Computed values

Al1 Cu1 Te8 V4 (P4̄2m, no. 111) by HSE -> net magnetization 0.6 Bohr magnetons per atom
spinel LiTi₂O₄ by r2SCAN+D4 -> net magnetization 0.1 Bohr magnetons per atom
TiSn2O6 (P42/mnm) by r²SCAN -> net magnetization 0.0 Bohr magnetons per atom
Ag2 O7 Si3 (Cmc2₁, no. 36) by r²SCAN -> net magnetization 0.0 Bohr magnetons per atom
Cd3 Cu2 Rb10 Sb2 Sn3 (Cmcm, no. 63) by r²SCAN -> net magnetization 0.0 Bohr magnetons per atom
CuZn2As2O8 (P-1) by LDA+U -> net magnetization 0.1 Bohr magnetons per atom
Fe2 Nb5 Se20 V1 (Pm, no. 6) by r2SCAN+rVV10 -> net magnetization 0.0 Bohr magnetons per atom
B5 C1 Sc3 (P6̄2m, no. 189) by r²SCAN -> net magnetization 0.0 Bohr magnetons per atom
Fe2 Ni1 Pt5 (I4/mmm, no. 139) by r²SCAN -> net magnetization 1.2 Bohr magnetons per atom
Ni1 Pt3 Sn4 (P3̄m1, no. 164) by GGA-PBEsol -> net magnetization 0.0 Bohr magnetons per atom
Mg16Ga8AsP7N32 (Cm) by r2SCANh -> net magnetization 0.0 Bohr magnetons per atom
FeTi2O5 (C2/c) by r2SCAN+U -> net magnetization 0.0 Bohr magnetons per atom
Mn ferrite (Pc, no. 7) by r2SCAN+U -> net magnetization 0.0 Bohr magnetons per atom [lab value: MnFe2O4 (Fd-3m): saturation moment per atom = 0.714 μB (extrapolated to 0 K)]
Ir3Ge7-type molybdenum antimonide by r2SCANh -> net magnetization 0.0 Bohr magnetons per atom
Ge1 Te1 Zr2 (P6₃/mmc, no. 194) by r2SCAN+rVV10 -> net magnetization 0.0 Bohr magnetons per atom
Sc5PtIn4 (P4/mmm) by r²SCAN -> net magnetization 0.0 Bohr magnetons per atom
Ag1 Cu2 O4 Sb1 (P2/c, no. 13) by r2SCAN+rVV10 -> net magnetization 0.0 Bohr magnetons per atom
MgMoB4 (Immm) by r²SCAN -> net magnetization 0.0 Bohr magnetons per atom
Mn1 O6 Pt3 (Cmmm, no. 65) by HSE (remark: not the ground state) -> net magnetization 0.5 Bohr magnetons per atom
chromic oxide (R3̄c, no. 167) by r²SCAN -> net magnetization 0.0 Bohr magnetons per atom
NaMg3Pt2Ga2 (P3m1) by GGA-PBEsol -> net magnetization 0.0 Bohr magnetons per atom
MnPd5P (P4/mmm) by r²SCAN -> net magnetization 0.7 Bohr magnetons per atom [lab value: saturation moment per atom = 0.5714 μB (anti-CeCoIn5-type tetragonal, powder, 2 K, isothermal magnetization)]
Co1 Pd3 Pt3 (R3m, no. 160) by GGA-PBEsol -> net magnetization 0.4 Bohr magnetons per atom
Ba2 O6 Ta1 V1 (I4/mmm, no. 139) by r2SCAN+U -> net magnetization 0.0 Bohr magnetons per atom
Ni2 P1 Pd1 (Cmcm, no. 63) by r²SCAN -> net magnetization 0.0 Bohr magnetons per atom
Hf1 Mo1 Ru1 (P3̄m1, no. 164) by r²SCAN -> net magnetization 0.0 Bohr magnetons per atom
Al2 Co1 Fe2 Ir1 Ti2 (P4̄m2, no. 115) by r²SCAN -> net magnetization 0.0 Bohr magnetons per atom
In4 O9 Sc2 (P3̄c1, no. 165) by HSE -> net magnetization 0.0 Bohr magnetons per atom
Ni13 Zn3 (Amm2, no. 38) by r²SCAN -> net magnetization 0.5 Bohr magnetons per atom
Cr1 N1 Ni2 Pt1 (P4/mmm, no. 123) by r2SCAN+SOC -> net magnetization 0.8 Bohr magnetons per atom
Sb1 Si1 Te4 (C2/m, no. 12) by r2SCAN+rVV10 -> net magnetization 0.0 Bohr magnetons per atom
Co1 Sc1 (Pm3̄m, no. 221) by r²SCAN -> net magnetization 0.0 Bohr magnetons per atom